[DFT (r2SCAN)] CaFe4Al8 [I4/mmm]: net magnetic moment = 0.6 μB per atom
[DFT (PBEsol)] ScTi4Co3Pd12 [R3m]: density = 10.00 g/cm³, energy above competing phases = 62 meV/atom, states at Fermi level = 0.63 per eV per atom
[DFT (r2SCAN)] Hf2Ni3Rh3 [Pmmm]: net magnetic moment = 0.2 μB per atom
[HSE06 + spin-orbit coupling] SrGeO4H2 [I-42d], electron transport: Seebeck coefficient at 300 K (doping 1e+18 per cm³) = -383 μV/K, Seebeck coefficient at 300 K (doping 1e+19 per cm³) = -194 μV/K, Seebeck coefficient at 300 K (doping 1e+20 per cm³) = -59 μV/K
[DFT (r2SCAN)] BaGa2SiS6 [P1], at a temperature of 600 K: lattice thermal conductivity (a) = 0.58 W/(m K), lattice thermal conductivity (b) = 0.62 W/(m K), lattice thermal conductivity (c) = 0.59 W/(m K)
[r2SCAN+rVV10] Ag3PtCl8 [C222]: states at the Fermi level = 0.46 per eV per atom
[DFT (r2SCAN)] Mg2TiIr3 [Cmmm], 193Ir Mössbauer spectrum: mean isomer shift against Ir metal = 0.36 mm/s
[r2SCAN+U] Pb2V5O12 [P2/c]: formation energy = -2.3 eV per atom
[r2SCAN with HSE06 band edges] C49-TiSi2/AlGaAs2(110) stack (remark: this method failed a lab check: a barrier's change between two contacts on one III–V crystal; this method failed a lab check: a barrier's change between two nitrides or other such compounds on Si or Ge): electron barrier = 0.64 eV, hole barrier = 1.10 eV
[r2SCAN+rVV10] BiSiTe3 [P-31m]: field gradient Vzz (Te) = 31.2 ×10²¹ V/m², field gradient's asymmetry (Te) = 0.25
[r2SCAN+rVV10] NiBTe3 [P-3m1]: net magnetic moment = 0.0 μB per atom
[r2SCAN + spin-orbit coupling] K2HgO2 [I4/mmm], free holes: highest power factor over relaxation time (300 K) = 6.5 ×10¹⁰ W/(m K² s), highest power factor over relaxation time (600 K) = 15 ×10¹⁰ W/(m K² s), highest power factor over relaxation time (900 K) = 18 ×10¹⁰ W/(m K² s)
[DFT (r2SCAN)] Y2MoO6 [C2/c]: mean Bader charge (Y) = 2.28 e, mean Bader charge (Mo) = 2.81 e, mean Bader charge (O) = -1.23 e
[r2SCAN + spin-orbit coupling] MgHfO3 (magnesium hafnate) [R3c], free holes: highest power factor over relaxation time (300 K) = 22 ×10¹⁰ W/(m K² s), highest power factor over relaxation time (600 K) = 33 ×10¹⁰ W/(m K² s), highest power factor over relaxation time (900 K) = 33 ×10¹⁰ W/(m K² s)
[DFT (PBEsol)] V2Ti2O7 [C2/m], (010) surface, 8.6 Å film: surface energy = 0.9 J/m²
[r2SCAN+rVV10 and r2SCAN] LaPS4 [I41/acd]: electron Frohlich coupling = 3.12, electron polaron binding = 99 meV, mean longitudinal polar phonon = 30 meV
[DFT (r2SCAN)] Mg4RuGa5 [I4mm]: states at the Fermi level = 0.17 per eV per atom
[DFT (r2SCAN)] Mg2AlO2(BO3) [Pbam]: elastic constant (C44) = 52.2 GPa, elastic constant (C55) = 68.9 GPa, elastic constant (C66) = 154 GPa
[DFT (r2SCAN)] amorphous Si0.65Y0.25La0.1O0.99N0.557 (remark: a learned potential made the glass): formation energy = -2.504 eV/atom
[r2SCAN+rVV10] Sr2SnS4 [Pnma]: formation energy = -1.6 eV per atom
[hybrid DFT (HSE06)] Na3YCr2S6 [C2/m]: computed least direct gap = 2.83 eV
[DFT (r2SCAN)] Li2CuSn [F-43m]: shear modulus = 38 GPa, Young's modulus = 93 GPa
[DFT (r2SCAN)] ordered IrGe0.5Si0.5 [Pmn21]: states at Fermi level with spin-orbit coupling = 0.52 per eV per atom
[r2SCAN+rVV10 with HSE06 band edges] PdGeSeS2 [C2/m], S_{Se} center, optimal growth conditions for forming the defect: formation energy with Fermi level at valence band top (charge 0) = 0.08 eV
[DFT (r2SCAN)] DyAs [Fm-3m]: volume = 24 Å³ per atom [lab value: volume = 24.14 Å³/atom (diffraction)]
[MACE-MPA-0 (machine-learned potential)] TaW4Mo3 [Pmmm], Re substituting for Mo (site 1 of 2), 1 in 12: substitution energy = 0.0 eV
[BLYP] Th3P4-type Nd3Te4: formation energy = -1.4 eV per atom
[r2SCAN+U shifted to the HSE06 gap] KCeVWO6 [Cm]: refractive index at 589 nm (along c) = 2.44, refractive index at 589 nm (along b) = 2.81, refractive index at 589 nm (perpendicular to the bc plane) = 4.24
[r2SCAN+rVV10] BaSiAs2 [I-42d], (211) surface plane: surface energy = 0.8 J/m²
[r2SCAN+rVV10] ScInS3 [Cmc21], at a temperature of 300 K: cubic forces at classical thermal displacements percent of harmonic = 20, four phonon percent of heat carrying phonons scattering = 12, tunnelling percent of conductivity = 2
[r2SCAN+D3(BJ)] AgAuS2 [C2/m], -1% [100] uniaxial strain: lowest optical phonon at the zone centre (negative if imaginary) = 41.55 cm⁻¹
[WC] L21 NbCo2Al: density of states within about 0.4 eV of the Fermi level = 0.489 states/eV per atom, largest spin moment on one atom = 0.978 μB [lab value: ordered moment = 0.67 μB (for Co)]